Calculations on BaTcO₃ (space group Pm-3m) with hybrid DFT (HSE06) yield a largest atomic moment of 1.62 μB, a magnetisation of 0.00 T and a lead of parallel spins over the best other order of -376 meV per magnetic atom.
With r²SCAN with HSE06 band edges, we obtain for fluorine substituting for oxygen in Ba₃SrZn₂W₂O₁₂ (space group R3m) (site 9b at 0.17 0.83 0.58) (remark: further charges may be stable) a transition level above valence band (+1/0) of 3.67 eV and a transition level below conduction band (+1/0) of 0.82 eV.
When C28H24N2O4S4 (P-1) at ambient pressure is measured, the volume is 10.78 Å³/atom (296 K, diffraction). With r²SCAN+D3(BJ), we obtain for C₂₈H₂₄N₂O₄S₄ (space group P-1) (at 1 GPa) a volume of 9.5 Å³/atom.
Calculations on C₁₁H₁₆Cl₂N₂OPd (space group C2) with hybrid DFT (HSE06) yield a theoretical least direct gap of 3.99 eV and a theoretical band gap with spin-orbit coupling of 3.95 eV.
With DFT (r2SCAN), we obtain for PmCu₃S₃ (space group R-3) an electron mass (in the ab plane) of 0.78 m_e and an electron mass (along c) of 0.62 m_e.
With DFT (r2SCAN), we obtain for Ti₆N₅ (space group C2/m) an elastic constant (C46) of 13.0 GPa.
Calculations on CaMgGa₄ (space group Immm) with DFT (r2SCAN) yield a resistivity times mean free path along worst axis of 23.2 ×10⁻¹⁶ Ω m².
Calculations on n-type carriers in Cu₂MgSiTe₄ (space group I-42m) with r²SCAN + spin-orbit coupling (remark: The undoped crystal's own electrons and holes change the coefficient by 10 μV/K or more up to 10¹⁸ per cm³ at 900 K, and the second set's often at heavier doping and lower temperature too. Those values hang on the gap, and on giving electrons and holes the same relaxation time. r2SCAN usually makes a gap too narrow. HSE06 gives these bands a gap of 1.37 eV) yield a Seebeck coefficient at 300 K (doping 1e+18 per cm³) of -436 μV/K, a Seebeck coefficient at 300 K (doping 1e+19 per cm³) of -244 μV/K, a Seebeck coefficient at 300 K (doping 1e+20 per cm³) of -96 μV/K and a Seebeck coefficient at 300 K (doping 1e+21 per cm³) of -51 μV/K.
Calculations on Nb₂VO₅ (space group P2₁) with r²SCAN+U yield a density of 5.67 g/cm³ and an energy above competing phases of 17 meV/atom.
With rVV10, we obtain for Pt₃S₂Se₄ (space group P3m1) an energy of formation of -0.38 eV/atom.
Calculations on W₂O₅ (tungsten pentoxide) (space group Cmmm) with r²SCAN+U (remark: One compound that might be among its lowest competing phases, W8O21 (from the Materials Project, space group Pbam, with 116 atoms in its primitive cell), went uncalculated, so the energy above the hull may be too low) yield an energy above hull of 59 meV/atom.
With DFT-PBEsol, we obtain for AlNiP (space group P-6m2) (on the lattice of MgNiP) a mean distance to the nearest neighbour of 2.375 Å and a mean distance from the Al site to its 12 nearest neighbours of 2.813 Å.
Calculations on Y3Ga3Al2O12 (space group Ia-3d) with DFT (r2SCAN) yield an elastic constant (C11) of 306 GPa, an elastic constant (C12) of 117 GPa and an elastic constant (C44) of 106 GPa.
Calculations on KFeTi₂O₆ (space group C2/c) with hybrid DFT (HSE06) yield a theoretical band gap of 4.20 eV.
With HSE06 + spin-orbit coupling, we obtain for a Ga₀.₈₁₂₅In₀.₁₈₇₅P/GaP heterostructure on a (001) Al₀.₄₃₇₅Ga₀.₅₆₂₅P substrate an electron barrier from the first layer into the second of 0.018 eV, a hole barrier from the first layer into the second of 0.072 eV, a theoretical first layer's gap of 2.097 eV and a theoretical second layer's gap of 2.187 eV.
With r²SCAN+rVV10, we obtain for Cs₃As (cesium arsenide) (space group P6₃cm) an electron mass (in the ab plane) of 0.25 m_e and an electron mass (along c) of 0.30 m_e.